Computed values

r2SCAN+U gives a substitutionally disordered alloy of YV<sub>0.5</sub>Cr<sub>0.5</sub>O<sub>3</sub> (Pnma) a cell volume per atom of 11.1 Å³ per atom.

MS0 gives Ba2 Li1 Na1 Nb4 O12 (I4/mmm) a cell volume per atom of 13.0 Å³ per atom.

r2SCAN meta-GGA gives Ta6O5N2 (I4/mmm) a cell volume per atom of 11.9 Å³ per atom.

HSE06 hybrid DFT predicts that Ca1 Se2 Sn1 (P4/mmm) has a cell volume per atom of 26.8 Å³ per atom.

r2SCAN meta-GGA predicts that Al1 C2 Ga1 Ti3 (P3m1) has a cell volume per atom of 13.6 Å³ per atom.

DFT (PBEsol) predicts that In1 Ir3 V2 (P4/mmm) has a cell volume per atom of 14.5 Å³ per atom.

r2SCAN+rVV10 predicts that Li1 Te3 (Im-3m) has a cell volume per atom of 28.4 Å³ per atom. When Li1 Te3 (P-3c1) is measured, the volume is 29.25 Å³/atom (diffraction).

r2SCAN meta-GGA predicts that Ir1 N12 Zr23 (Pmm2) has a cell volume per atom of 15.9 Å³ per atom.

r2SCAN meta-GGA predicts that Al1 B4 Cr3 (Pmmm) has a cell volume per atom of 8.7 Å³ per atom. In experiments on it, the volume is 8.83 Å³/atom (diffraction).

r2SCAN meta-GGA predicts that Cu1 Pt1 Ta1 Zn1 (F-43m) has a cell volume per atom of 14.6 Å³ per atom.

DFT (PBEsol) predicts that Pd3NiSn2Sb6 (R-3) has a cell volume per atom of 22.0 Å³ per atom.

SevenNet-l3i5 (machine-learned potential) predicts that Ca1 F6 Sn1 (Fm-3m) (P = 4 GPa) has a cell volume per atom of 18.2 Å³ per atom.

r2SCAN meta-GGA gives La2BiO2 (I4/mmm) a cell volume per atom of 23.6 Å³ per atom.

HSE06 hybrid DFT predicts that Pb3 Se1 Sn2 Te4 (I4mm) (uniaxial strain ∥ [100]: -1.2%) has a cell volume per atom of 32.7 Å³ per atom.

r2SCAN meta-GGA gives Ba2 O6 Sb1 Sc1 (Fm-3m) a cell volume per atom of 13.9 Å³ per atom.

r2SCAN+D3(BJ)-ATM predicts that Ge4 Sc1 V4 Zr3 (I4mm) has a cell volume per atom of 16.7 Å³ per atom.

PET-OMat-S (machine-learned potential) predicts that Al3 Ni1 Pt4 (I4/mmm) has a cell volume per atom of 14.2 Å³ per atom.

r2SCAN meta-GGA predicts that Zr6Fe2Au (Immm) has a cell volume per atom of 19.9 Å³ per atom.

r2SCAN+U gives tetragonal potassium copper fluoride (I4/mcm) a cell volume per atom of 13.3 Å³ per atom. Measurements on KCuF3 (I4/mcm) find a volume of 13.48 Å³/atom (diffraction).

r2SCAN meta-GGA gives Fe1 In2 Mn1 O6 (P2<sub>1</sub>/c) a cell volume per atom of 10.8 Å³ per atom.

r2SCAN+rVV10 predicts that C18H15Cl3CoN2 (P-1) has a cell volume per atom of 10.6 Å³ per atom.

DFT (PBEsol) gives Br1 Eu2 P1 (R-3m) (uniaxial strain ∥ [11-20]: -1%) a cell volume per atom of 26.4 Å³ per atom. In experiments on unstrained Br1 Eu2 P1 (R-3m), the volume is 30.39 Å³/atom (diffraction).

r2SCAN meta-GGA gives ScGa2 (P6/mmm) a cell volume per atom of 17.5 Å³ per atom. In the lab, ScGa2 (Imma) shows a volume of 18.06 Å³/atom (diffraction).

r2SCAN meta-GGA gives Hf2 Ir1 Pd1 (Fm-3m) a cell volume per atom of 17.6 Å³ per atom.

r2SCAN meta-GGA predicts that Ge2 Mn1 Ni3 (P6<sub>3</sub>/mmc) has a cell volume per atom of 12.4 Å³ per atom.

DFT (PBEsol) predicts that Ag1 Cd2 Ce1 (Fm-3m) has a cell volume per atom of 22.1 Å³ per atom.

r2SCAN+D3(BJ) gives thiourea (P2<sub>1</sub>/c) (P = 8 GPa) a cell volume per atom of 8.8 Å³ per atom. In experiments on CH4N2S (P21/c) at ambient pressure, the volume is 11.88 Å³/atom (diffraction).

r2SCAN meta-GGA predicts that Al1 Co1 Mn2 (F-43m) has a cell volume per atom of 12.4 Å³ per atom.

r2SCAN meta-GGA predicts that Cd3 S3 Se1 Zn1 (P4/mmm) has a cell volume per atom of 20.1 Å³ per atom.

r2SCAN meta-GGA gives Co3 Ir1 La8 (Cm) a cell volume per atom of 33.6 Å³ per atom.

optB88-vdW predicts that strontium germanate (Pm-3m) has a cell volume per atom of 11.3 Å³ per atom. Experiment gives SrGeO3 (C2/c) a volume of 15.91 Å³/atom (293 K, diffraction).

PET-MAD-S 1.6 (machine-learned potential) gives Pd4Cu3Sn (I4/mmm) a cell volume per atom of 14.3 Å³ per atom.